{"formula": "orthorhombic strontium hafnate (010)/cubic lead titanate (100)", "xc": "r²SCAN+rVV10", "interfacial work of separation [J m-2]": 3.02, "d_min (film–substrate) [Å]": 1.94, "interface dipole barrier [eV]": -2.46}
{"formula": "KLiSbCl6", "sg": "P-31c, trigonal", "xc": "r²SCAN+rVV10", "CBM effective mass [mₑ]": 2.40}
{"formula": "TaFe2", "sg": "Fd-3m", "xc": "r2SCAN", "on-site magnetic moment m_Ta [μB]": -0.26, "on-site magnetic moment m_Fe [μB]": 2.39}
{"formula": "BaSrTe2", "sg": "P4/mmm", "case": "at 600 K", "xc": "r²SCAN+rVV10", "median mean free path of heat-carrying phonons [nm]": 14, "κ-weighted median phonon speed [km/s]": 1.7, "median relaxation time of heat-carrying phonons [ps]": 6.9}
{"formula": "V2MoSi", "sg": "P42/mmc, tetragonal", "case": "neutral Mo vacancy defect, supercell of 32 atoms", "xc": "r2SCAN", "remark": "doubtful: the average over energy may be far from the value at the Fermi level itself, and can even change the other way", "N(E) within ~0.4 eV of EF [states/eV per atom]": 0.737}
{"formula": "SiS2", "sg": "Pa-3, cubic", "xc": "HSE06+D3(BJ)", "remark": "doubtful: it includes the strain energy of another functional's geometry", "ΔHf [eV/atom]": -0.38, "measured": "SiS2 (Ibam): formation enthalpy = -250 kJ/mol (298 K, thermochemical tables)"}
{"formula": "α-Al(111)/rhombohedral Sb2Te2Se(0001)", "xc": "r²SCAN+rVV10", "d_min (film–substrate) [Å]": 2.96, "interface dipole barrier [eV]": -0.172}
{"formula": "BiMgO(PO4)", "sg": "P21/c, monoclinic", "case": "Li substitutional on Mg", "xc": "the study of a defect in DD-RSH-CAM (with r²SCAN's lattice and size correction)", "DD-RSH-CAM donor transition level below the conduction band minimum [eV]": 5.13, "EA − E_VBM of the defect (DD-RSH-CAM) [eV]": 1.74, "depth of the deepest CTL from the closest band edge (DD-RSH-CAM functional) [eV]": 1.74}
{"formula": "monoclinic AlGa3N4(010) [wurtzite (11-20)]/γ-Bi2MoO6(120)", "xc": "r²SCAN+rVV10", "interfacial work of separation [J m-2]": 1.24, "d_min (film–substrate) [Å]": 1.78, "interface dipole barrier [eV]": 0.248}
{"formula": "6H-ZnSe(10-10) slab", "case": "a half-occupied layer of ZnSe termination above ZnSe, from the bulk band edges", "xc": "HSE06", "surface ionization potential [eV]": 6.38, "measured": "ZnSe (phase not stated): surface ionisation energy = 6.82 eV (photothreshold)"}
{"formula": "ScPSe3S", "sg": "P-1, triclinic", "case": "S vacancy defect", "xc": "r²SCAN+rVV10 with HSE06 band edges", "remark": "further charges may be stable", "dFC (electron capture, initial charge state +2) [eV]": 0.50, "⟨ħω⟩ (e⁻ capture, initial q = +2) [meV]": 18, "S (Huang–Rhys, lower bound) for e⁻ capture at q = +2": 27.5}
{"formula": "Na2HoErS4", "sg": "P2/m, monoclinic", "xc": "r²SCAN shifted to the HSE06 gap", "long-wavelength limit of the optical refractive index n∞": 2.21, "ion-clamped dielectric constant": 4.90, "n at 589 nm": 2.31, "long-wavelength refractive-index anisotropy": 0.113, "optical birefringence at 589 nm": 0.140, "νd": 16}
{"formula": "AgCuCdSiSe4", "sg": "I-4, tetragonal", "xc": "PET-OMat-S (machine-learned potential)", "mean atomic volume [Å^3/atom]": 24.7}
{"formula": "NiB", "sg": "I41/amd, tetragonal", "xc": "r2SCAN", "real part ε1 of the complex permittivity for 633 nm light": 2.0, "optical dielectric constant (imaginary part, 633 nm)": 21}
{"formula": "K3CeY3Te8", "sg": "R-3m, rhombohedral", "xc": "r²SCAN+rVV10", "Y–Te nearest-neighbor distance [Å]": 3.08, "Ce–Te nearest-neighbor distance [Å]": 3.10, "K–Te nearest-neighbor distance [Å]": 3.48}
{"formula": "O-La-Al glass (20 at.% La and 20 at.% Al, balance O)", "case": "Zr substitutional on Al, mean value for the sites sampled", "xc": "r2SCAN", "remark": "the same calculation in HSE06 failed its lab check; a learned potential made the glass", "transition level ε(0/+1) measured from the VBM [eV]": 3.59, "transition level ε(-1/0) measured from the VBM [eV]": 4.20}
{"formula": "La4Y11S22", "sg": "C2/m, monoclinic", "xc": "r2SCAN", "bulk modulus K [GPa]": 75}
{"formula": "Co3NbO8", "sg": "Cc, monoclinic", "xc": "r²SCAN+U", "hull distance [meV per atom]": 164, "calculated density [g/cm³]": 5.29}
{"formula": "InNb2O6", "sg": "C2/m, monoclinic", "xc": "r2SCAN", "bulk modulus K [GPa]": 86}
{"formula": "SrFeCr2O8", "sg": "P-3m1, trigonal", "case": "+2% strain along the [11-20] axis, no transverse cell relaxation", "xc": "mTASK", "N(E) within ~0.4 eV of EF [states/eV per atom]": 0.268, "spin polarisation in the vicinity of the Fermi level [%]": -99.96, "maximum local spin moment [μB]": 4.130}
{"formula": "Cs2RbCa2Cl7", "sg": "I4/mmm, tetragonal", "xc": "r²SCAN+rVV10", "ΔHf [eV/atom]": -2.60}
{"formula": "MoCr5", "sg": "Cmmm", "xc": "r2SCAN", "logarithmic volume derivative of the magnetic moment": 2.06, "bulk modulus [GPa]": 126}
{"formula": "Pd8Zn2Al", "sg": "C2/m", "xc": "r2SCAN", "shear modulus [GPa]": 47.9, "E [GPa]": 132, "Poisson's coefficient ν": 0.37, "calculated density [g/cm³]": 10.5, "bulk modulus [GPa]": 171, "universal anisotropy index (5G_V/GR + KV/KR − 6)": 1.7}
{"formula": "Ca5MnO6(10-1) slab", "sg": "C2/m, monoclinic", "xc": "r2SCAN", "surface formation energy [J m-2]": 0.76}
{"formula": "Sc4In3N7", "sg": "I4/mmm, tetragonal", "case": "under an applied pressure of 3 GPa", "xc": "r2SCAN", "computed Eg^dir [eV]": 0.973}
{"formula": "KBi(C2O4)2·5H2O", "sg": "Fdd2, orthorhombic", "xc": "r²SCAN+rVV10", "ΔHf [eV/atom]": -1.24}
{"formula": "Ta4W3", "sg": "Cm", "xc": "r2SCAN", "ΔHf [eV/atom]": -0.08}
{"formula": "Hf3ZrC4", "sg": "I4/mmm, tetragonal", "xc": "r2SCAN", "calculated density [g/cm³]": 11.08, "avg. NN distance rNN [Å]": 2.324, "lattice constant a [Å]": 4.658, "cell length c [Å]": 9.318, "⟨dNN⟩ (Zr site, 6-fold coordination) [Å]": 2.334}
{"formula": "NaCaTiCl6", "sg": "C2/c, monoclinic", "xc": "r²SCAN+U+rVV10", "mean atomic volume [Å^3/atom]": 25.0}
{"formula": "Ca2YPd2", "sg": "P4/mbm, tetragonal", "xc": "r2SCAN", "Y 4d orbital occupancy per atom": 2.1, "DOS-weighted average of E − EF over occupied Y 4d states [eV]": -1.65, "Pd 4d orbital occupancy per atom": 9.5, "DOS-weighted average of E − EF over occupied Pd 4d states [eV]": -3.06}
{"formula": "K2PbCl4", "sg": "Pbam, orthorhombic", "xc": "r²SCAN+rVV10", "average Bader charge of K [e]": 0.86, "average Bader charge of Pb [e]": 1.32, "average Bader charge of Cl [e]": -0.76}
{"formula": "La8Al2Sb2Se3S", "sg": "C2/m", "xc": "r2SCAN", "ΔHf [eV/atom]": -1.55}